Q: What does r2SCAN give for a neutral S vacancy (V_S) in MgS2O7 (P-1, #2) (2i site at (0.0, 0.64, 0.27), S-rich conditions)?
A: The change in total magnetic moment is 0.0 μ_B.

Task: estimate the r2SCAN result for In4Sr7Ba3 (C2/m, #12).
Answer: worst-axis resistivity scaling figure of merit ρ0 × λ 116 ×10⁻¹⁶ Ω m² and current spin polarisation P -98 %

Task: estimate the r2SCAN result for ScAg2YO4 (P-3m1, #164) (temperature: 600 K).
Answer: median mean free path Λ of thermal energy carriers 10 nm, median group velocity of heat-carrying phonons 3.2 km/s and median heat-carrier lifetime 3.4 ps

Task: estimate the PET-MAD-S 1.6 (machine-learned potential) result for Cs2K2Cd4As3P (Cm).
Answer: bulk modulus 30 GPa

Q: What does r2SCAN give for Ca3MgZn8 (R3m)?
A: The elastic tensor component C11 is 103 GPa, the elastic tensor component C12 is 37.3 GPa, the elastic tensor component C13 is 30.1 GPa, the elastic tensor component C33 is 112 GPa, the elastic tensor component C44 is 27.5 GPa and the elastic tensor component C14 is -9.2 GPa.

Task: estimate the r²SCAN+U result for Tl-2201 (CuBa2Tl2O6) (I4/mmm, #139).
Answer: largest magnetic moment from the spin density integrated over an atomic sphere 0.56 μ_B

Q: What does PET-OMat-S (machine-learned potential) give for Au2PdInSb (P3m1)?
A: The lowest zone-center optical phonon frequency (negative if imaginary) is 62.56 1/cm.

Task: estimate the r²SCAN+SOC result for NiPd4Au3 (I4/mmm).
Answer: mL(Pd) with spins along the a direction 0.013 μ_B

Task: estimate the r2SCAN result for PtIrCa4 (C2/c, #15).
Answer: free-carrier plasma energy without interband screening 2.68 eV, smallest eigenvalue of the unscreened plasma frequency tensor 2.12 eV, first (lowest) plasmon energy 9.10 eV, LSPR quality factor −ε′/ε″ (λ = 633 nm) 0.19, solar energy absorption of an opaque layer 47 % and T_vis of a 10 nm film 39 %

Task: estimate the BLYP result for zircon-type VYO4.
Answer: total (electronic + ionic) dielectric constant 12.8
As measured, VYO4 (I41/amd) has a static permittivity of 9.9 (polycrystal, microwave dielectric measurement).

Q: What does r²SCAN+U give for CoBa2B6O12 (R-3, #148) (remark: without LO-TO splitting)?
A: The highest Γ-point phonon frequency is 1542 1/cm.

Task: estimate the evGW0 result for CdCl2 (P42/mnm, #136).
Answer: calculated electronic band gap 5.15 eV
In experiments on CdCl2 (phase not stated), the band gap is 6.7 eV (35 K, approximate, onset of interband transition above exciton peak, reflectance).